Computed values

In2ScYN4 (space group No. 10) / SevenNet-l3i5 (machine-learned potential) / isotropic shear modulus μ (Hill approximation) 79.19 GPa / E_Hill 206.5 GPa / VRH Poisson's ratio 0.304 / longitudinal wave velocity of the polycrystalline aggregate 6.508 km/s / aggregate shear-wave velocity V_S 3.453 km/s / Debye temperature from elastic constants 487.2 K
Al2CuIr (space group No. 123) / PET-OMat-S (machine-learned potential) / isotropic shear modulus μ (Hill approximation) 64.23 GPa / E_Hill 169.9 GPa / C11 237.2 GPa / C12 110.4 GPa / C13 142.8 GPa / C33 174.6 GPa
SnSiC2 (space group No. 115) / PET-OMAD-S (machine-learned potential) / isotropic shear modulus μ (Hill approximation) 99.75 GPa / E_Hill 250.2 GPa / frequency of the highest optical mode at Γ in the computed cell 715.2 1/cm / mixing enthalpy with respect to F-43m SiC and F-43m SnC 106.7 meV per atom / VRH Poisson's ratio 0.254 / longitudinal wave velocity of the polycrystalline aggregate 7.414 km/s
ferroelectric NbLiO3 (space group No. 161), at 8 GPa / DFT (PBEsol) / isotropic shear modulus μ (Hill approximation) 77.95 GPa / E_Hill 199.6 GPa / C11 247.8 GPa / C12 92.56 GPa / C13 102.6 GPa [observed: NbLiO3 (R3c) at ambient pressure: shear modulus 68 GPa, Young's modulus 170 GPa, C12 53 GPa (single crystal), C13 75.2 GPa (single crystal); NbLiO3 (trigonal, R3c) at ambient pressure: C11 203 GPa (298 K)]
Nb2TaWC4 (space group No. 123) / MACE-MPA-0 (machine-learned potential) / isotropic shear modulus μ (Hill approximation) 176.6 GPa / E_Hill 456.9 GPa / C11 701.7 GPa / C12 209.6 GPa / C13 202.1 GPa / C33 689.4 GPa
MoTiC (space group No. 156) / PET-OMat-S (machine-learned potential) (remark: doubtful: the cell is unstable against strain in DFT) / isotropic shear modulus μ (Hill approximation) 87.71 GPa / E_Hill 231.0 GPa / C11 396.7 GPa / C12 121.3 GPa / C13 121.9 GPa / C33 368.2 GPa
CdZnSeTe (space group R3m) / PET-OMAD-S (machine-learned potential) / isotropic shear modulus μ (Hill approximation) 18.08 GPa / E_Hill 48.11 GPa / C11 71.53 GPa / C12 32.17 GPa / C13 32.79 GPa / C33 90.69 GPa
MgZnSe2 (space group R-3m), -3.6% uniaxial strain along [0001] / DFT (PBEsol) / isotropic shear modulus μ (Hill approximation) 34.52 GPa / E_Hill 90.37 GPa / C11 124.2 GPa / C12 58.15 GPa / C13 52.16 GPa
Sr2NI (space group No. 166) / DFT (PBEsol) / isotropic shear modulus μ (Hill approximation) 27.96 GPa / E_Hill 69.93 GPa / C11 89.66 GPa / C12 29.67 GPa / C13 24.33 GPa
alpha-cristobalite SiO2 (space group No. 92) / DFT (PBEsol) / isotropic shear modulus μ (Hill approximation) 39.70 GPa / E_Hill 60.67 GPa / ΔE relative to P3121 -1.52 meV per atom / VRH Poisson's ratio -0.236 / longitudinal wave velocity of the polycrystalline aggregate 5.476 km/s [observed: shear modulus 39.1 GPa (Hill average of Brillouin-scattering elastic constants), Young's modulus 65.2 GPa (low cristobalite), Poisson's ratio -0.16 (α-cristobalite, average over directions); SiO2 (amorphous): longitudinal speed of sound 5.95 km/s (isotropic glass)]
MoTiN2 (space group No. 44), -2.4% biaxial strain in the (001) plane / DFT (PBEsol) / isotropic shear modulus μ (Hill approximation) 278.9 GPa / E_Hill 678.6 GPa / elastic strain energy 30.93 meV per atom / mean in-plane stress σ_∥ (positive = tensile) -22.03 GPa / VRH Poisson's ratio 0.217 / longitudinal wave velocity of the polycrystalline aggregate 9.992 km/s
C40 NbSi2 / PET-OMAD-S (machine-learned potential) / isotropic shear modulus μ (Hill approximation) 118.8 GPa / E_Hill 286.0 GPa / C11 308.3 GPa / C12 58.32 GPa / C13 90.86 GPa / C33 361.9 GPa [observed: shear modulus 153.2 GPa (single crystal, resonant ultrasound spectroscopy), Young's modulus 362.8 GPa, C11 380.2 GPa (single crystal, resonant ultrasound spectroscopy), C12 75.9 GPa (single crystal, resonant ultrasound spectroscopy), C13 88.3 GPa (single crystal, resonant ultrasound spectroscopy), C33 468 GPa (single crystal, resonant ultrasound spectroscopy)]
CdZnTe2 (space group P-4m2) / PET-OMAD-S (machine-learned potential) / isotropic shear modulus μ (Hill approximation) 17.27 GPa / E_Hill 45.71 GPa / C11 69.50 GPa / C12 22.46 GPa / C13 36.59 GPa / C33 58.53 GPa
HfTa3C4 (space group No. 139) / PET-OMAD-S (machine-learned potential) / isotropic shear modulus μ (Hill approximation) 159.6 GPa / E_Hill 404.4 GPa / C11 631.4 GPa / C12 120.0 GPa / C13 116.3 GPa / C33 638.1 GPa
LiO3Br (space group R3m) / SevenNet-0 (machine-learned potential) / isotropic shear modulus μ (Hill approximation) 5.40 GPa / E_Hill 14.66 GPa / C11 51.09 GPa / C12 28.00 GPa / C13 0.11 GPa / C33 22.60 GPa
wurtzite AlN, +0.75% uniaxial strain along [11-20] / DFT (PBEsol) / isotropic shear modulus μ (Hill approximation) 118.9 GPa / E_Hill 297.4 GPa / elastic strain energy 0.558 meV per atom / σ (uniaxial, tension positive) 2.321 GPa / VRH Poisson's ratio 0.251 [observed: unstrained AlN (P63mc): shear modulus 131 GPa, Young's modulus 340 GPa; unstrained AlN (wurtzite, P63mc): Poisson's ratio 0.23 (ceramic)]
reidite (ZrSiO4) / PET-OMAD-S (machine-learned potential) / isotropic shear modulus μ (Hill approximation) 106.8 GPa / E_Hill 278.4 GPa / C11 427.6 GPa / C12 186.7 GPa / C13 148.0 GPa / C33 326.6 GPa [observed: ZrSiO4 (phase not stated): shear modulus 109 GPa (isotropic average); ZrSiO4 (zircon, I41/amd): Young's modulus 207 GPa (ceramic, sintered, 5-15% porosity)]
zinc-blende CdTe, -1% biaxial strain in the (001) plane / DFT (PBEsol) / isotropic shear modulus μ (Hill approximation) 13.92 GPa / E_Hill 37.67 GPa / elastic strain energy 0.972 meV per atom / mean in-plane stress σ_∥ (positive = tensile) -0.417 GPa / VRH Poisson's ratio 0.353 [observed: unstrained CdTe (F-43m): shear modulus 13.9 GPa (polycrystal); unstrained CdTe (zincblende, F-43m): Young's modulus 37 GPa, Poisson's ratio 0.41]
Ta2NbN3 (space group P-6) / r2SCAN meta-GGA / isotropic shear modulus μ (Hill approximation) 191.3 GPa / E_Hill 476.8 GPa / C11 546.0 GPa / C12 215.8 GPa / C13 155.4 GPa / C33 677.2 GPa
zinc-blende SiC, +4.5% uniaxial strain along [111] / DFT (PBEsol) / isotropic shear modulus μ (Hill approximation) 178.5 GPa / E_Hill 407.4 GPa / elastic strain energy 32.38 meV per atom / σ (uniaxial, tension positive) 21.91 GPa / VRH Poisson's ratio 0.141 [observed: unstrained SiC (3C (β), F-43m): Poisson's ratio 0.14; unstrained SiC (F-43m): Young's modulus 440 GPa (polycrystal, CVD, over 99.99% dense); unstrained SiC (β, F-43m): shear modulus 168 GPa (single crystal, unrelaxed, resolved on {111}<110> slip system, from measured elastic constants)]
Sn (space group No. 194) / PET-OMAD-S (machine-learned potential) / isotropic shear modulus μ (Hill approximation) 17.37 GPa / E_Hill 45.70 GPa / C11 65.51 GPa / C12 30.83 GPa / C13 27.01 GPa / C33 70.95 GPa [observed: Sn (body-centred tetragonal, I41/amd): shear modulus 19 GPa; Sn (β, I41/amd): Young's modulus 54 GPa]
NaHF2 (space group No. 166) / DFT (PBEsol) / isotropic shear modulus μ (Hill approximation) 10.70 GPa / E_Hill 29.12 GPa / C11 45.00 GPa / C12 18.70 GPa / C13 28.51 GPa
HgCdTe2 (space group No. 160) / DFT (PBEsol) / isotropic shear modulus μ (Hill approximation) 13.80 GPa / E_Hill 37.32 GPa / C11 64.79 GPa / C12 33.01 GPa / C13 28.64 GPa / C33 67.91 GPa
antifluorite SnMg2 / PET-OMAD-S (machine-learned potential) / isotropic shear modulus μ (Hill approximation) 21.65 GPa / E_Hill 55.63 GPa / C11 66.41 GPa / C12 31.42 GPa / C44 24.96 GPa / VRH Poisson's ratio 0.285 [observed: shear modulus 34.2 GPa (single crystal, isotropic average of measured single-crystal elastic constants), C11 82.4 GPa (300 K), C12 20.8 GPa (sound velocities), C44 36.6 GPa]
Ta2Mo3 (space group R-3m) / EAM (force field) / isotropic shear modulus μ (Hill approximation) 98.07 GPa / E_Hill 257.7 GPa / C11 368.9 GPa / C12 169.4 GPa / C13 159.9 GPa / C33 363.3 GPa
SnCd3S4 (space group No. 123) / PET-OMAD-S (machine-learned potential) / isotropic shear modulus μ (Hill approximation) 31.38 GPa / E_Hill 82.18 GPa / C11 108.4 GPa / C12 60.21 GPa / C13 43.44 GPa / C33 135.7 GPa
GeSi3 (space group P-4m2), -2.4% biaxial strain in the (001) plane / DFT (PBEsol) / isotropic shear modulus μ (Hill approximation) 56.30 GPa / E_Hill 142.0 GPa / C11 185.0 GPa / C12 42.71 GPa / C13 67.01 GPa / C33 169.0 GPa
CdZnS2 (space group P3m1) / DFT (PBEsol) / isotropic shear modulus μ (Hill approximation) 23.18 GPa / E_Hill 62.38 GPa / C11 95.45 GPa / C12 52.04 GPa / C13 46.74 GPa
Sn2GeSi (space group P-4m2) / RPBE / isotropic shear modulus μ (Hill approximation) 31.29 GPa / E_Hill 76.63 GPa / C11 91.55 GPa / C12 16.99 GPa / C13 30.78 GPa / C33 77.10 GPa
Al2IrLi (space group No. 225), on the lattice of LiIrGa2 / PET-OMat-S (machine-learned potential) / isotropic shear modulus μ (Hill approximation) 56.07 GPa / E_Hill 145.4 GPa / C11 150.6 GPa / C12 103.0 GPa / C44 98.33 GPa / VRH Poisson's ratio 0.296
InN (space group F-43m) / SevenNet-0 (machine-learned potential) / isotropic shear modulus μ (Hill approximation) 49.02 GPa / E_Hill 128.9 GPa / C11 154.9 GPa / C12 96.16 GPa / C44 69.08 GPa / VRH Poisson's ratio 0.314
c-BN / DFT (PBE) / isotropic shear modulus μ (Hill approximation) 381.6 GPa / E_Hill 852.8 GPa / C11 779.5 GPa / C12 167.5 GPa / C44 442.2 GPa [observed: shear modulus 405 GPa (cubic, polycrystal, 298 K, binderless sintered, grain size 2-12 um), Young's modulus 909 GPa (single crystal), C11 820 GPa (cubic, 298 K), C12 190 GPa (cubic (c-BN)), C44 480 GPa]